When the As_Te defect in Ag2SnSe2Te (Cm) (1-in-6 replacement) is calculated with DFT-HSE06, the calculated max. energy gap near E_F is 0.724 eV and the calculated HOMO-LUMO gap is 0.000 eV. When the Ga_Cd defect in Pb3CdS2Te2 (Pm) (1-in-4 replacement) is calculated with DFT-HSE06 (remark: doubtful), the calculated max. energy gap near E_F is 0.356 eV. When the neutral Ta_Nb defect in TaNbO5 (P2/m) (28 atoms per supercell) is calculated with DD-RSH-CAM, the calculated max. energy gap near E_F is 4.204 eV and the calculated HOMO-LUMO gap is 4.204 eV. When the Ga_N defect in CN (Pnnm) (1-in-24 replacement) is calculated with DFT-r2SCAN, the calculated max. energy gap near E_F is 3.147 eV and the calculated HOMO-LUMO gap is 3.147 eV. We ran DFT-HSE06 on the Cl_F defect (site 4 of 4) in Sr4Zn3F14 (P-62m) (1-in-28 replacement) and found that its calculated max. energy gap near E_F is 6.922 eV and its calculated HOMO-LUMO gap is 6.922 eV. When a neutral S vacancy (site 2 of 6) in Sn5S6Se4 (P3m1) (45-atom cell) is calculated with HSE06+D3(BJ), the calculated max. energy gap near E_F is 1.217 eV and the calculated HOMO-LUMO gap is 1.217 eV. Measurements on undoped SnS1.2Se0.8 (alloy, P-3m1) find an optical gap of 1.71 eV (300 K, piezoreflectance). When the Ca_K defect in K2Na2ThO4 (C2/m) (1-in-6 replacement) is calculated with DD-RSH-CAM, the calculated max. energy gap near E_F is 3.088 eV, the calculated HOMO-LUMO gap is 1.494 eV, the net spin magnetization integrated over the cell is 1 Bohr magnetons and the max. atomic spin moment m_s is 0.024 Bohr magnetons. We ran PBEsol0 on CdO (Pm-3n) and found that its calculated max. energy gap near E_F is 2.168 eV and its calculated HOMO-LUMO gap is 2.168 eV. When CdO (Fm-3m) is measured, the optical gap is 2.29 eV (polycrystal, direct, Burstein-shifted, electron concentration 0.9 to 1.6e20 cm-3, photocurrent quantum yield spectra). We ran vdW-DF2 on the Hf_Zr defect in ZrSe2Br2 (C2/m) (1-in-10 replacement) and found that its calculated max. energy gap near E_F is 1.219 eV and its calculated HOMO-LUMO gap is 1.219 eV. When BaHAt (P4/nmm) is calculated with DD-r2SCANH, the calculated max. energy gap near E_F is 4.324 eV and the calculated HOMO-LUMO gap is 4.324 eV. When the Hg_Ag defect in ordered Rb1.5K0.5AgP (Pm) (1-in-8 replacement) is calculated with r2SCAN+rVV10, the calculated max. energy gap near E_F is 1.210 eV and the calculated HOMO-LUMO gap is 0.000 eV. When Cs2IrPdO6 (P-3m1) is calculated with DFT-HSE06 (remark: not the ground state), the calculated max. energy gap near E_F is 1.910 eV, the calculated HOMO-LUMO gap is 1.910 eV and the max. atomic spin moment m_s is 1.362 Bohr magnetons. When NaHf2N3 (P-3m1) is calculated with DFT-HSE06, the calculated max. energy gap near E_F is 2.993 eV and the calculated HOMO-LUMO gap is 2.993 eV. We ran DSH on ordered Ba0.5Sr0.5SeO3 (R-3) and found that its calculated max. energy gap near E_F is 7.564 eV and its calculated HOMO-LUMO gap is 7.564 eV. When C substituting for N (site 1 of 3) in Y2Sc3InN6 (C2) (1 in 18) is calculated with DFT-HSE06 (remark: doubtful: the k-mesh, or the interpolation on it, may be too coarse), the calculated max. energy gap near E_F is 1.106 eV. We ran PBEsol+SOC on Hf substituting for La in LaTaO4 (Cmc21) (1 in 4) and found that its calculated max. energy gap near E_F is 3.380 eV and its calculated HOMO-LUMO gap is 0.000 eV. When the Si_Mg defect in B8 MgTe (12.5% Si-doped) is calculated with DFT-HSE06, the calculated max. energy gap near E_F is 1.531 eV and the calculated HOMO-LUMO gap is 1.531 eV. Experiment gives undoped MgTe (phase not stated) a band gap of 3.49 eV. We ran HSE12 on ordered AlAs0.2Sb0.8 (I-4) and found that its calculated max. energy gap near E_F is 2.061 eV and its calculated HOMO-LUMO gap is 2.061 eV. We ran DFT-HSE06 on P substituting for N (next to 3 Ga and 3 In) in ScIn2GaN4 (R3m) (6.25% P) and found that its calculated max. energy gap near E_F is 1.317 eV and its calculated HOMO-LUMO gap is 1.317 eV. When the Sb_Hg defect in CuHg2GaSe4 (I-42m) (1-in-8 replacement) is calculated with DFT-r2SCAN, the calculated max. energy gap near E_F is 0.267 eV and the calculated HOMO-LUMO gap is 0.000 eV. When Ba3In2As4 (C2/m) is calculated with HLE17, the calculated max. energy gap near E_F is 0.432 eV and the calculated HOMO-LUMO gap is 0.432 eV. We ran r2SCAN+rVV10 on the Fe_Ni defect in layered perovskite Rb2NiF4 (1-in-4 replacement) and found that its calculated max. energy gap near E_F is 2.046 eV and its calculated HOMO-LUMO gap is 0.792 eV. We ran RS-DDH on the Ta_Hf defect in BaHfN2 (P4/nmm) (1-in-8 replacement) (remark: doubtful: the k-mesh, or the interpolation on it, may be too coarse) and found that its calculated max. energy gap near E_F is 1.545 eV, its net spin magnetization integrated over the cell is 0.000 Bohr magnetons and its max. atomic spin moment m_s is 0.000 Bohr magnetons. As measured, undoped BaHfN2 (P4/nmm) has a band gap of 2.17 eV (polycrystal, optical absorption edge). When a two-dimensional crystal of CaPb2O2Cl2 is calculated with DFT-HSE06, the calculated max. energy gap near E_F is 4.150 eV and the calculated HOMO-LUMO gap is 4.150 eV.